Calculated properties

Cu4OI2 (space group #67) by r2SCAN+rVV10 => density 5.92 g/cm³, energy above competing phases 73 meV/atom, cohesive energy 3.45 eV/atom
intermetallic PtCu4Au5 (space group #123) by DFT-r2SCAN (remark: metallic, and in good metals electrons carry most of the heat) => bulk over shear modulus 5.30, longitudinal sound speed 3.62 km/s, transverse sound speed 1.41 km/s, mean sound speed 1.59 km/s, Debye temperature 193 K, minimum lattice thermal conductivity 0.59 W/(m K)
Sn3Si6C (space group #44), under an applied pressure of 4 GPa by rSCAN => calculated band gap 0.0 eV
aluminum zirconium nitride (AlZr6N4) (space group #63) by DFT-r2SCAN => bulk modulus 189 GPa
DySnSbO6 (space group #149), (0001) surface plane by DFT-r2SCAN => surface energy 1.4 J/m2
niobium tungsten oxide (Nb9WO25) (space group #5) by r2SCAN+U => nearest neighbours (W–O) 1.78 Å, nearest neighbours (Nb–O) 1.81 Å
Mg2STe (space group #122), under an applied pressure of 1 GPa by GW (G0W0 from PBEsol) => calculated band gap 3.8 eV
Ca2TeSeS2 (space group #25) by optB88-vdW (remark: doubtful: it includes the strain energy of another functional's geometry) => energy of formation -1.6 eV/atom
GdCrO3 (space group Pnma) by DFT-HSE06 => calculated least direct gap 4.48 eV; vs expt.: optical gap = 3.21 eV (from a Tauc plot for a direct gap, at an unstated temperature, by diffuse reflectance, on a powder)
iridium indium silicide (Ir2InSi2) (space group #139) by DFT-r2SCAN => plasma frequency 5.30 eV, rms Fermi velocity 7.64 ×10⁵ m/s, resistivity times mean free path 14.3 ×10⁻¹⁶ Ω m², lowest plasma frequency 3.47 eV, highest plasma frequency 6.01 eV, resistivity times mean free path along best axis 11.5 ×10⁻¹⁶ Ω m²
yttrium silver aluminum germanide (YAgAl4Ge2) (space group #166) by DFT-r2SCAN => mean Bader charge (Y) 1.68 e, mean Bader charge (Ag) -3.36 e, mean Bader charge (Al) 1.65 e, mean Bader charge (Ge) -2.46 e
zirconium iron nitride (Zr6Fe2N) (space group #14) by DFT-r2SCAN => states at the Fermi level per eV per atom of its element (Zr 4d) 0.67, states at the Fermi level per eV per atom of its element (Fe 3d) 0.61, states at the Fermi level per eV per atom of its element (N 2p) 0.056
AlGaAs2(100) (P-4m2) [zincblende (110)]/zinc tin arsenide (110) (I-42d) by r2SCAN+rVV10 => work of separation 1.75 J/m², shortest distance across 2.45 Å, interface dipole -0.04 eV
intermetallic TiTaNb2 (space group #47), in the TiTaW2 lattice by MS-PBEl => calculated band gap 0.0 eV
intermetallic MnAu2Zn3 (space group #65) by DFT-r2SCAN => energy of formation -0.2 eV/atom
intermetallic BaPt2GaSn (space group #129) by DFT-r2SCAN => states at the Fermi level 0.65 per eV per atom
TlRhBr6 (space group C2/m) by r2SCAN+rVV10 => electron density of states mass 1.3 m_e, effective density of conduction states at 300 K 3.6e+19 per cm³, distance to the next conduction band 0.38 eV, hole mass 2.0 m_e, hole density of states mass 2.4 m_e, effective density of valence states at 300 K 9.2e+19 per cm³
Ru4Co5Ir3 (space group C2) by MACE-MPA-0 (machine-learned potential) => highest zone-centre vibration of the computed cell 201.3 cm⁻¹, energy of mixing from RuCo2 and RuIr2 in the Immm structure -9.418 meV/atom
Sc2ZnB2 (space group Cmmm) by DFT-r2SCAN => nearest neighbours (B–B) 1.74 Å, nearest neighbours (Sc–B) 2.47 Å, nearest neighbours (Zn–B) 2.63 Å
Rb3Sc(OH)6 (space group #167) by r2SCAN shifted to the HSE06 gap => refractive index at 589 nm (across c) 1.58, refractive index at 589 nm (along c) 1.61
palladium silver antimonide (PdAgSb4) (space group #14) by DFT-r2SCAN => permittivity at 633 nm (ε1) -5.8, permittivity at 633 nm (ε2) 29
Bi2MnGeS6 (space group #146) by DFT-r2SCAN => bulk modulus 54 GPa
intermetallic La2RhIn8 (space group #123) by DFT-r2SCAN => resistivity rise at 300 K 0.34 % per K, resistivity at 77 K 4.3 μΩ cm, resistivity of 8nm wire along best of three axes at 300 K 31 μΩ cm, current weighted mean free path at 300 K 9.0 nm, Drude lifetime at 300 K 11 fs, electronic thermal conductivity by Wiedemann Franz at 300 K 35 W/(m K)
NaPaF6 (space group Fm-3m) by r2SCAN shifted to the HSE06 gap with spin–orbit coupling => onset of direct absorption at 10 per μm 7.98 eV, direct absorption at 589 nm 0.00 per μm, efficiency of an ideal solar cell 0.5 μm thick by direct absorption 0.0 %
K2ScO6Cl (space group #225) by DFT-PBEsol (remark: without LO-TO splitting) => top optical phonon 706 cm-1
Ag2AuSbS4 (space group Pmn21) by DFT-r2SCAN => field gradient Vzz (Ag) -7.29 ×10²¹ V/m², field gradient's asymmetry (Ag) 0.78, field gradient Vzz (Sb) -9.43 ×10²¹ V/m², field gradient's asymmetry (Sb) 0.80, quadrupole coupling size (Sb) 124 MHz, highest NQR line (Sb) 33.9 MHz
P3TeO9 (space group #9) by DFT-r2SCAN => mean Bader charge (P) 3.88 e, mean Bader charge (Te) 2.07 e, mean Bader charge (O) -1.52 e
intermetallic CeSn (space group #141) by HSE03 => calculated band gap 0.0 eV
intermetallic Ta2FeGa3 (space group #194) by DFT-r2SCAN => colour CIELAB (L*) 75, colour CIELAB (a*) 1, colour CIELAB (b*) 0.00, colour CIELAB (C*) 1
scandium ruthenium gallium germanide (Sc3Ru3GaGe2) (space group #189) by DFT-r2SCAN => field gradient Vzz (Sc) -2.15 ×10²¹ V/m², field gradient's asymmetry (Sc) 0.55, quadrupole coupling size (Sc) 11.5 MHz, highest NQR line (Sc) 2.38 MHz, field gradient Vzz (Ru) 6.54 ×10²¹ V/m², field gradient's asymmetry (Ru) 0.00
Gd2GeO5 (space group #14) by DFT-r2SCAN => rms displacement along one axis at 0 K (Gd) 0.031 Å, rms displacement along one axis at 0 K (Ge) 0.034 Å, rms displacement along one axis at 0 K (O) 0.058 Å
SrAgPoF (space group #129) by DFT-r2SCAN => nearest neighbours (Sr–F) 2.54 Å, nearest neighbours (Ag–Po) 2.98 Å